Simulation summary

At the r2SCAN meta-GGA level, Zn2AgMg3 (P4/mmm, #123) shows a resistivity times mean free path along worst axis of 11.6 ×10⁻¹⁶ Ω m².

According to r2SCAN + SOC, Pt3Rh12Cr (P4/mmm, #123) has a magnetic anisotropy constant of 0.96 MJ/m³ and a magnetic anisotropy energy of 1.3 meV per magnetic atom.

At the r2SCAN+rVV10 level, C6H8AuCl5N4 (C2/c, #15) shows a nearest neighbours (N–H) of 1.03 Å, a nearest neighbours (C–H) of 1.08 Å, a nearest neighbours (C–C) of 1.39 Å, a nearest neighbours (H–Cl) of 2.10 Å and a nearest neighbours (Au–Cl) of 2.31 Å.

According to r2SCAN + SOC, AuPdV3 (I4mm, #107) has a magnetic anisotropy constant of 0.96 MJ/m³ and a magnetic anisotropy energy of 0.22 meV per magnetic atom.

According to HSE06 hybrid DFT, C12H8Ag3N3O7 (P-1, #2) has a calculated least direct gap of 3.21 eV and a calculated band gap with spin-orbit coupling of 3.15 eV.

According to r2SCAN meta-GGA, CuPt2Ta (Pmmn, #59) has a calculated band gap with spin-orbit coupling of 0.00 eV.

According to HSE06 hybrid DFT, Li on Mg's site in Mg3ZnO4 (Pm-3m) has a transition level above valence band (0/-1) of 0.09 eV and a transition level below conduction band (0/-1) of 4.12 eV.

At the rSCAN level, Ni3CoSi4 (Pmc2_1, #26) (-4.5% biaxial strain in the (001) plane) shows a density of states within about 0.4 eV of the Fermi level of 0.269 states/eV per atom.

According to r2SCAN+rVV10, amorphous ZnGeGaOx (Zn:Ge:Ga = 48:30:22) (remark: a learned potential made the glass; this method failed its lab check; its conductivities tend to be low) has a Allen-Feldman thermal conductivity (100 K) of 0.431 W/(m K), a Allen-Feldman thermal conductivity (150 K) of 0.552 W/(m K), a Allen-Feldman thermal conductivity (200 K) of 0.630 W/(m K), a Allen-Feldman thermal conductivity (250 K) of 0.683 W/(m K), a Allen-Feldman thermal conductivity (400 K) of 0.766 W/(m K) and a Allen-Feldman thermal conductivity (500 K) of 0.792 W/(m K).

According to r2SCAN meta-GGA, ordered AlP0.6Sb0.4 (R3m, #160) has a lowest optical phonon at the zone centre (negative if imaginary) of 45.11 cm⁻¹, a mean lattice thermal conductivity at 300 K of 31.26 W/(m K), a lattice thermal conductivity across the c axis at 300 K of 38.71 W/(m K) and a mean lattice thermal conductivity at 300 K with a single isotope of each element of 31.80 W/(m K).

According to r2SCAN+rVV10 with HSE06 band edges, the Al_{Zn} defect in ordered Cd0.5Zn0.5Se (Pmn2_1, #31) (in the growth that favours it most) has a formation energy with Fermi level in mid gap of -0.32 eV.

According to r2SCAN+rVV10, Sb10Se3 (R-3m, #166) (remark: may be too low, without LO-TO splitting) has a highest phonon frequency of 183 cm-1.

According to r2SCAN meta-GGA, the (0001) surface of Sc3Rh4Cu (R-3m) (ending in Sc over Rh) has a work function of 2.77 eV.

According to rVV10, xenon dibromide (XeBr2) (I4/mmm, #139) has a formation energy of -0.16 eV/atom.

According to r2SCAN meta-GGA, ordered AgIn0.5Al0.5 (C2/m, #12) has a permittivity at 633 nm (ε1) of -17 and a permittivity at 633 nm (ε2) of 17.

At the r2SCAN+rVV10 level, TaKI6 (F-43m, #216) shows a field gradient Vzz (K) of 0.00 ×10²¹ V/m², a field gradient Vzz (Ta) of 0.00 ×10²¹ V/m², a field gradient Vzz (I) of 31.8 ×10²¹ V/m², a field gradient's asymmetry (I) of 0.31, a quadrupole coupling size (I) of 528 MHz and a highest NQR line (I) of 156 MHz.

According to HSE06 + SOC, conduction-band electrons in WBiSbO6 (C2, #5) has a Seebeck coefficient at 900 K (doping 1e+18 per cm³) of -645 μV/K, a Seebeck coefficient at 900 K (doping 1e+19 per cm³) of -447 μV/K, a Seebeck coefficient at 900 K (doping 1e+20 per cm³) of -252 μV/K and a Seebeck coefficient at 900 K (doping 1e+21 per cm³) of -89 μV/K.

According to r2SCAN meta-GGA, Hf3Ag2OF12 (R-3m, #166) has a bulk modulus of 85 GPa.

According to r2SCAN+rVV10, C30H22Br8Cd2N4O12 (P-1) has a mean Bader basin volume (N) of 12.5 Å³, a mean Bader basin volume (H) of 4.6 Å³, a mean Bader basin volume (Cd) of 15.2 Å³, a mean Bader basin volume (C) of 9.1 Å³, a mean Bader basin volume (O) of 16.8 Å³ and a mean Bader basin volume (Br) of 33.8 Å³.

According to r2SCAN meta-GGA, Y8As3PSe4 (R-3m, #166) has a volume of 24.2 Å³/atom.

According to r2SCAN meta-GGA, PdMgEu (Pnma, #62) has a plasma frequency of 3.52 eV, a rms Fermi velocity of 4.39 ×10⁵ m/s, a resistivity times mean free path of 19.3 ×10⁻¹⁶ Ω m², a lowest plasma frequency of 2.98 eV, a highest plasma frequency of 3.91 eV and a resistivity times mean free path along best axis of 15.6 ×10⁻¹⁶ Ω m².

When CuO (monoclinic (tenorite), C2/c) is measured, the highest zone-centre phonon is 625 cm⁻¹ (powder, 300 K, Raman spectroscopy). At the PET-MAD-S 1.6 (machine-learned potential) level, copper(II) oxide (CuO) (P4_2/mmc, #131) (remark: without LO-TO splitting) shows a highest zone-center phonon of 544 cm-1.

According to r2SCAN meta-GGA, SrMg3Ir (Pm-3m) has an absorption of a small sphere in water (400 to 700 nm) of 16 μm²/μm³ and an absorption of a small sphere in water (700 to 1350 nm) of 15 μm²/μm³.

According to r2SCAN+U, NbCoBa2O6 (I4/mmm, #139) has an electron mass (in the ab plane) of 4.8 m_e and an electron mass (along c) of 2.4 m_e.